{"formula": "Cs(MnP)2 (I4/mmm, Z = 2, 10 K, X-ray powder diffraction)", "source": "lab-measured", "unit cell volume": "234.4 Å³, or 23.44 Å³ per atom"}
{"formula": "Ba5Al2In2IrClO13 (P63/mmc, Z = 2, diffraction)", "source": "lab-measured", "unit cell volume": "746.5 Å³, or 15.55 Å³ per atom"}
{"formula": "Sr2VO4 (I4/mmm, Z = 2, powder, 20 K, high-resolution synchrotron XRD)", "source": "lab-measured", "unit cell volume": "183.8 Å³, or 13.13 Å³ per atom"}
{"formula": "AgGaS2 (chalcopyrite, I-42d, 16 atoms per cell, 667 K, X-ray powder diffraction)", "source": "lab-measured", "unit cell volume": "342.5 Å³, or 21.41 Å³ per atom"}
{"formula": "K2Na3SiP3 (Pnma, 36 atoms per cell, diffraction)", "source": "lab-measured", "unit cell volume": "901.7 Å³, or 25.05 Å³ per atom"}
{"formula": "Cr3Si (Pm-3n, 8 atoms per cell, diffraction)", "source": "lab-measured", "unit cell volume": "94.51 Å³, or 11.81 Å³ per atom"}
{"formula": "LuH3 (fcc, Fm-3m, Z = 4, high-pressure phase, extrapolated to ambient pressure, X-ray diffraction)", "source": "lab-measured", "unit cell volume": "134.2 Å³, or 8.39 Å³ per atom"}
{"formula": "Dy2Ti2O7 (pyrochlore, Fd-3m, Z = 8)", "source": "lab-measured", "unit cell volume": "1030 Å³, or 11.71 Å³ per atom"}
{"formula": "Co3P2O8 (P21/c, 26 atoms per cell, diffraction)", "source": "lab-measured", "unit cell volume": "319.5 Å³, or 12.29 Å³ per atom"}
{"formula": "Na3SbS4 (P-421c, Z = 2, diffraction)", "source": "lab-measured", "unit cell volume": "374.3 Å³, or 23.39 Å³ per atom"}
{"formula": "ThTe (Pm-3m, Z = 1, diffraction)", "source": "lab-measured", "unit cell volume": "55.92 Å³, or 27.96 Å³ per atom"}
{"formula": "Mg2Pb (Fm-3m, Z = 4, 300 K)", "source": "lab-measured", "unit cell volume": "319.5 Å³, or 26.62 Å³ per atom"}
{"formula": "NdH6C5O7 (P-1, 38 atoms per cell, 291 K, diffraction)", "source": "lab-measured", "unit cell volume": "385.2 Å³, or 10.14 Å³ per atom"}
{"formula": "KH2PO4 (H2_2 type, I-42d, 32 atoms per cell)", "source": "lab-measured", "unit cell volume": "387.4 Å³, or 12.11 Å³ per atom"}
{"formula": "BaSi2 (P-3m1, 3 atoms per cell, experimental value quoted from Evers)", "source": "lab-measured", "unit cell volume": "75.6 Å³, or 25.20 Å³ per atom"}
{"formula": "Sr3Nd2B4O12 (Pna21, Z = 4, diffraction)", "source": "lab-measured", "unit cell volume": "1050 Å³, or 12.50 Å³ per atom"}